Formula  Symmetry  Case  Method  Remark  Result  experimental value
Mg-Lu-Al compound Mg3Lu4Al  P4/mmm, no. 123  -  DFT (PBEsol)  -  formation energy per atom -0.1 eV per atom  -
ruthenium aluminum phosphide (Ru2AlP)  P4/mmm, no. 123  -  RPA@r2SCAN  -  formation energy per atom -0.5 eV per atom  -
rubidium strontium rhodium fluoride (RbSrRhF6)  Imma, no. 74  -  r2SCAN shifted to the HSE06 gap  -  real part of the refractive index for E ∥ a at 589 nm 1.60; refractive index along the b axis at 589 nm 1.55; refractive index at 589 nm for light polarized along c 1.56  -
tantalum monocarbide  I4_1md, no. 109  -  r2SCAN meta-GGA  -  formation energy per atom -0.3 eV per atom  TaC (Fm-3m): formation enthalpy = -143.6 kJ/mol (298 K)
Ba3SiO  Pnma  (001) surface, ending in 2 Ba over Ba  r2SCAN+rVV10  -  surface energy γ 0.6 J m-2  -
MgInCrO4  P4122  -  r2SCAN+U  -  u_rms,∥c(Mg, 298 K) 0.072 Å; root-mean-square displacement of magnesium perpendicular to the c axis at 298 K 0.071 Å; u_rms,∥c(In, 298 K) 0.066 Å; root-mean-square displacement of indium perpendicular to the c axis at 298 K 0.064 Å; u_rms,∥c(Cr, 298 K) 0.058 Å; root-mean-square displacement of chromium perpendicular to the c axis at 298 K 0.058 Å  -
CuBSeS  Cc, no. 9  S-on-B antisite (S_B)  HSE06 hybrid DFT  -  E(-2/-3) - E_VBM 2.06 eV; E_CBM - E(-2/-3) 0.32 eV  -
C14H8S6  P2_1/c, no. 14  external pressure of 2 GPa  rVV10  -  theoretical direct band gap 1.136 eV  -
Sc-Zr-Sn compound Sc3ZrSn2  P-4m2, no. 115  Hf at the Zr position (Hf_Zr), site fraction 1/4  HSE06 hybrid DFT  doubtful: it includes the strain energy of another functional's geometry  substitutional energy 0.3 eV  -
silicon dioxide  P4_2/mnm, no. 136  temperature: 300  Boltzmann equation in PET-MAD, on a structure that the potential relaxed and DFT didn't  -  mean LTC at 300 K (phonon Boltzmann equation, machine-learned force field) 74.59 W/m-K; maximum directional lattice thermal conductivity κ_lat at T = 300 K (BTE with MLIP force constants) 105.02 W/m-K; MLIP-BTE phonon thermal conductivity at 300 K, minimised over all directions 59.38 W/m-K; anisotropy factor κ_lat(max)/κ_lat(min) at T = 300 K from the BTE with MLIP force constants 1.77; mean phonon thermal conductivity κph at 300 K for isotopically pure material (Boltzmann transport, machine-learned force field) 76.08 W/m-K; MLIP-BTE average phonon linewidth normalized by frequency at 300 K 0.51 %  thermal conductivity = 80 W/(m K) (single crystal, 295 K, time-domain thermoreflectance)
Cmcm YGe3(010)/P6_3mc InN(10-10)  -  -  r2SCAN+rVV10  -  shortest film–substrate distance 1.93 Å; interface dipole (ID) 0.34 eV  -
La4N2Se3  C2/c, no. 15  vacant N site (Va_N), under the most favorable growth conditions for the defect  r2SCAN+rVV10 with HSE06 band edges  further charges may be stable  defect formation energy with EF halfway between the VBM and CBM -0.60 eV  -
Ta-Ni-Pd compound TaNiPd2  I4/mmm, no. 139  -  r2SCAN meta-GGA  -  plasma frequency 4.26 eV; Fermi-surface rms average of vF 5.11 ×10⁵ m/s; λ × ρ0 14.5 ×10⁻¹⁶ Ω m²; minimum plasma frequency 3.98 eV; ωp,max 4.40 eV; ρ0λ along the best axis 14.0 ×10⁻¹⁶ Ω m²  -
BaSrBiSbO6  R3, no. 146  -  HSE06 hybrid DFT  -  high-frequency dielectric constant 4.53; refractive index 2.13; double refraction 0.057; R (below Eg) 0.130; electronic dipole polarizability 19.7 Å³ per formula unit  -
hafnium disulphide  R-3m, no. 166  -  r2SCAN + spin-orbit coupling  The undoped crystal's own electrons and holes change the coefficient by 10 μV/K or more up to 10¹⁸ per cm³ at 900 K, and the second set's often at heavier doping and lower temperature too. Those values hang on the gap, and on giving electrons and holes the same relaxation time. r2SCAN usually makes a gap too narrow. HSE06 gives these bands a gap of 1.75 eV  a-axis Seebeck coefficient αa (undoped, T = 600 K) -653 μV/K; a-axis Seebeck coefficient αa (undoped, T = 900 K) -399 μV/K; Seebeck tensor component Scc at 600 K without doping 339 μV/K; Seebeck tensor component Scc at 900 K without doping 208 μV/K  -
ordered Hf0.2Ti0.8N  I4/mmm, no. 139  (110) slab, 4.3 Å thick  AM05  doubtful  density of states within about 0.2 eV of the Fermi energy 0.454 states/eV per atom  -
Fe-Pt compound FePt2  P-62m, no. 189  -  r2SCAN meta-GGA  -  Js 1.08 T; spin polarization P at the Fermi energy -54 %  -
BaCo4Sb2O12  I4/m  -  HSE06 hybrid DFT  -  theoretical smallest direct gap 3.75 eV; bandgap calculated with spin–orbit coupling (SOC) 3.72 eV  -
ordered Ga0.75Al0.25P  P-43m, no. 215  P-on-Al antisite (P_Al), under the most favorable growth conditions for the defect  r2SCAN with HSE06 band edges  -  E_form at the VBM (q = +2) -0.41 eV; E_form at the VBM (q = +1) 0.76 eV; E_form at the VBM (q = 0) 2.17 eV; E_form at the VBM (q = -1) 4.26 eV; E_form at the VBM (q = -2) 6.93 eV  -
Pd-Au-In compound Pd4Au3In  I4/mmm, no. 139  -  r2SCAN meta-GGA  -  energy below which phonons contribute half of the electrical resistivity at 77 K 10 meV  -
SrBi2B4O10  P-1  holes  r2SCAN + spin-orbit coupling  -  Seebeck coefficient α for a doping density of 1e+18/cm³ at 600 K 740 μV/K; Seebeck coefficient α for a doping density of 1e+19/cm³ at 600 K 542 μV/K; Seebeck coefficient α for a doping density of 1e+20/cm³ at 600 K 343 μV/K; Seebeck coefficient α for a doping density of 1e+21/cm³ at 600 K 138 μV/K  -
InTiSbO6  P-31c  -  r2SCAN meta-GGA  -  In-site Vzz 0.118 ×10²¹ V/m²; indium electric field gradient (EFG) asymmetry parameter 0.00; modulus of the indium nuclear quadrupole coupling e²Qq/h 2.21 MHz; position of the highest-frequency peak in the indium NQR spectrum 0.368 MHz; Ti-site Vzz 2.19 ×10²¹ V/m²; titanium electric field gradient (EFG) asymmetry parameter 0.00  -
Sc-Fe-Zn compound ScFeZn11  C2/m, no. 12  -  r2SCAN meta-GGA  -  formation energy per atom -0.1 eV per atom  -
Rh-Pt-Ag compound RhPt2Ag  R-3m, no. 166  -  HSE06 hybrid DFT  -  theoretical band gap Eg 0.0 eV  -